Calculated properties

When calcite-type InBO3 (space group R-3c, #167) is calculated with HSE06, the computed energy band gap is 4.70 eV. Experiment gives it a band gap of 5.4 eV (powder).
When TaI3Cl2 (space group P-1) is calculated with r²SCAN+rVV10, the enthalpy of formation is -0.96 eV atom⁻¹.
When Ca2Pd4B (space group I4/mmm, #139) is calculated with the learned potential PET-MAD, at its own relaxed structure and not DFT's, the MLIP-relaxed volume is 18.98 Å3/atom, the formation energy from a machine learning potential at its own optimized geometries is -0.499 eV atom⁻¹ and the ML-potential decomposition energy (negative if stable, all structures relaxed with the same potential) is 177 meV atom⁻¹.
We ran r²SCAN on Ca2MnAs2 (space group Ibam, #72) and found that its total magnetic moment per atom is 0.00 μB per atom.